Calculated properties

Compound  Space group  Case  Method  Remark  Volume [Å^3/atom]  measured
orthorhombic BaO4Br2  #68  -  rVV10  -  19.0  -
tetragonal Nb2Ni  #140  +0.8% biaxial strain in the (100) plane  r²SCAN  -  15.7  -
rhombohedral Mg3MoO6  #146  -  r²SCAN  -  10.5  -
Ca2Ni0.75Co0.25WO6  #14  statistically disordered mixed crystal  r²SCAN+U  -  11.5  -
Cs2TeI6  Fm-3m  -  HSE06  -  47.8  -
tetragonal Pd3Au5  #115  -  r²SCAN  -  16.5  -
cubic GdPb3  #221  -  r²SCAN  -  28.8  volume 28.13 Å³/atom (diffraction)
hexagonal lead(II) telluride  #194  -  PBEsol  -  41.5  PbTe (Fm-3m): volume 33.73 Å³/atom (diffraction)
cubic ytterbium monophosphide  #225  -  LDA  -  20.2  volume 21.39 Å³/atom (diffraction)
hexagonal Ir2ZnB  #194  -  r²SCAN  -  12.3  -
tetragonal BaRu2GeAs  #107  -  vdW-DF3-opt1  -  20.6  -
monoclinic NaYHf8C2N8  #10  -  PBEsol  -  12.0  -
tetragonal CClN  #107  -  r²SCAN+D3(BJ)  doubtful  23.4  CClN (Pmmn): volume 21.63 Å³/atom (diffraction)
monoclinic Be2Sn2As3P  #5  -  r²SCAN  -  21.6  -
rhombohedral Po3Bi2  #166  -  LDA  -  35.2  -
orthorhombic BaMgPd  #62  -  r²SCAN  -  27.7  -
hexagonal Ti4SnPN2  #187  -  PBEsol  -  12.9  -
orthorhombic YFe4Ge2  #58  -  r²SCAN  -  15.1  -
orthorhombic BeZn3TeS3  #44  Cm order with 42% unlike pairs  PBEsol  -  19.9  -
monoclinic Ba3CaP2Cl2  #8  -  r²SCAN+rVV10  -  32.3  -
triclinic RbMnSn2I8  #2  -  r²SCAN+U+rVV10  -  39.7  -
orthorhombic Ru3Co  #44  -  SevenNet-0 (machine-learned potential)  doubtful: it relaxed to a cell whose proportions differ from the given one's by over 8%  13.0  -
orthorhombic Ca6Ni3PdRh2  #71  -  PET-OMat-S (machine-learned potential)  -  20.4  -
trigonal Co2Al2Ge  #164  -  PBEsol  -  13.2  -